Calculated properties

| Crystal | Space group | Case | Functional | Remark | Result | measured |
|---|---|---|---|---|---|---|
| SrThCl6 | R-3 | +2.25% shear strain between [11-20] and [0001] | RS-DDH | doubtful: the k-points may have missed a band edge, or a crossing of bands | computed lowest direct band-gap energy E_dir 8.272 eV | - |
| KNaTeBr6 | P312 | ε = +1% along [11-20], all other strain components zero | HSE06 | - | computed lowest direct band-gap energy E_dir 3.318 eV | - |
| C4Br2F6Te | C2/c | - | LDA | - | computed lowest direct band-gap energy E_dir 2.655 eV | - |
| Nb2O2IBr3 | P1 | - | r2SCAN+D3(BJ) | - | computed lowest direct band-gap energy E_dir 1.224 eV | - |
| Sr3Ag2Mg2P4 | P-3m1 | - | r2SCAN | - | computed lowest direct band-gap energy E_dir 1.003 eV | - |
| C20H10N2 | P-1 | at 2 GPa | RS-DDH | - | computed lowest direct band-gap energy E_dir 1.929 eV | - |
| HgCdC4N4S4 | I-4 | - | TASK | - | computed lowest direct band-gap energy E_dir 3.321 eV | band gap 3.27 eV |
| Cd4Se3Te | R3m | - | B3LYP | - | computed lowest direct band-gap energy E_dir 1.151 eV | - |
| Nb2MoO8 | Cmm2 | +2% (001) biaxial strain | WC | - | computed lowest direct band-gap energy E_dir 1.413 eV | - |
| HfS3 | P21/m | ε = +1% along [010], all other strain components zero | r2SCAN+D3(BJ) | - | computed lowest direct band-gap energy E_dir 1.543 eV | HfS3 (monoclinic ZrSe3-type, P21/m): smallest direct gap 2.3 eV (nanostructure, UV-vis-NIR absorption) |
| Li2BaGeSe2S2 | Fmm2 | at the lattice parameters of Li2PbGeSe2S2 | PBEsol | - | computed lowest direct band-gap energy E_dir 1.527 eV | - |
| MgCd3SeTe3 | P3m1 | -3.6% (0001) biaxial strain | HSE06 | - | computed lowest direct band-gap energy E_dir 1.333 eV; median of the energy distribution of optical transitions 5.686 eV; strain energy per atom 21.30 meV/atom; average in-plane stress (tensile positive) -2.821 GPa | - |
| RuSb2 | Pnnm | at the lattice parameters of FeSb2 | r2SCAN | doubtful: the gap is so narrow that the bands may be crossed or inverted | computed lowest direct band-gap energy E_dir 0.578 eV | unstrained RuSb2 (orthorhombic marcasite-type, Pnnm): smallest direct gap 0.79 eV (single crystal, along c, infrared reflectivity) |
| stannite Cu2CdSnSe4 | I-42m | -3.6% (100) biaxial strain | HSE06 | - | computed lowest direct band-gap energy E_dir 0.658 eV; strain energy per atom 13.36 meV/atom; average in-plane stress (tensile positive) -2.392 GPa | unstrained Cu2CdSnSe4 (I-42m): band gap 0.9 eV |
| C10H18Br2N4Te2Sn | P-1 | - | HSE06+D3(BJ) | - | computed lowest direct band-gap energy E_dir 3.580 eV | - |
| Pb4SeTe3 | Cmmm | - | HSE06 | - | computed lowest direct band-gap energy E_dir 0.856 eV | - |
| Al7P4Sb3 | R3m | - | HSE06 | - | computed lowest direct band-gap energy E_dir 1.141 eV | - |
| MgAg2GeS4 | I-4 | - | r2SCAN | - | computed lowest direct band-gap energy E_dir 1.719 eV | - |
| ZnScAlSe3Te | P1 | - | r2SCAN0 | - | computed lowest direct band-gap energy E_dir 3.431 eV | - |
| KAuC2 | P4/mmm | - | HSE06 | - | computed lowest direct band-gap energy E_dir 3.058 eV | - |
| Sr2AlGeP(010) surface | P21/m | 8.5 Å thick film | HISS | - | computed lowest direct band-gap energy E_dir 0.746 eV | - |
| NaK2I3 | I4/mmm | - | HSE06 | - | computed lowest direct band-gap energy E_dir 4.670 eV; hole eff. mass (directional harmonic avg.) 1.097 m0 | - |
| Hf2GeS4Se2 | Cm | on the lattice of Hf2ZrS4Se2 | DD-r2SCANH+SOC | - | computed lowest direct band-gap energy E_dir 1.338 eV | - |
| rock salt NaBr | - | shear strain of +2.25% between the [110] and [001] directions | LDA | - | computed lowest direct band-gap energy E_dir 3.773 eV | unstrained NaBr (Fm-3m): band gap 7.1 eV |
| MgZn2O3 | Pmm2 | - | PBEsol+U | - | computed lowest direct band-gap energy E_dir 2.044 eV | MgZn2O3 (alloy, P63mc): band gap 3.99 eV (film, optical transmission) |
| MgPb3S2SeTe | I4mm | -0.8% uniaxial deformation along [110] | HSE06 | - | computed lowest direct band-gap energy E_dir 1.294 eV; median of the energy distribution of optical transitions 3.647 eV | - |
| gamma-TeO2 | P212121 | +1.5% shear strain between [010] and [001] | mBJ | - | computed lowest direct band-gap energy E_dir 4.160 eV | unstrained TeO2 (alpha-TeO2 (paratellurite), P41212): smallest direct gap 3.79 eV (powder, diffuse reflectance spectroscopy) |
| TiPtSn | F-43m | at the lattice parameters of TiPtGe | LAK | - | computed lowest direct band-gap energy E_dir 1.999 eV | - |
| Rb2KAlF6 | P-3m1 | - | mBEEF | - | computed lowest direct band-gap energy E_dir 5.848 eV | - |
| KIO3 | P63 | - | HSE06 | - | computed lowest direct band-gap energy E_dir 5.916 eV | KIO3 (P1): optical gap 4.02 eV (single crystal, 298 K, optical absorption edge) |
| Y2S2Se | Immm | shear strain of +4.5% between the [010] and [100] directions | GW (G₀W₀@PBEsol) | - | computed lowest direct band-gap energy E_dir 3.244 eV | - |
| IrN2 | P21/c | ε = +2.4% along [010], all other strain components zero | HSE06 | - | computed lowest direct band-gap energy E_dir 1.869 eV; strain energy per atom 14.04 meV/atom; uniaxial tensile stress (negative in compression) 20.15 GPa | - |